First-principles data

compound  symmetry  system  experimental value  functional  remark  result
Ti₃C₂N  Immm, #71  -  -  r²SCAN  -  C44 214 GPa; C55 213 GPa; C66 214 GPa
2H-tungsten diselenide  P6₃/mmc, #194  Ta at the W position  -  HSE  -  total magnetic moment in charge state -1 0 μ_B
SrCu2O2  I41/amd  -  -  rigid-ion Morse (force field)  doubtful: it relaxed to a cell whose proportions differ from the given one's by over 8%  volume 13.7 Å^3/atom
K3PbPu3S8  R-3m  -  -  HSE  -  calculated minimum direct band gap 0.58 eV
Ca-Cu-Ga compound Ca₂CuGa₇  P4mm, #99  -  -  r²SCAN  -  electronic DOS at the Fermi energy 0.20 per eV per atom
sperrylite (platinum diarsenide)  -  CB electrons  -  HSE06 + spin-orbit coupling  -  thermoelectric power at room temperature and a carrier density of 1e+18 cm⁻³ -353 μV K⁻¹; thermoelectric power at room temperature and a carrier density of 1e+19 cm⁻³ -171 μV K⁻¹; thermoelectric power at room temperature and a carrier density of 1e+20 cm⁻³ -57 μV K⁻¹; thermoelectric power at room temperature and a carrier density of 1e+21 cm⁻³ -38 μV K⁻¹
ordered PbSnSe₁.₅Te₀.₅  Amm2, #38  -  -  r2SCAN+rVV10  -  E_f -0.51 eV atom⁻¹
yttrium titanium germanide (YTiGe)  P4/nmm, #129  -  volume 20.85 Å³/atom (diffraction)  GGA-PBEsol  -  volume 20.3 Å^3/atom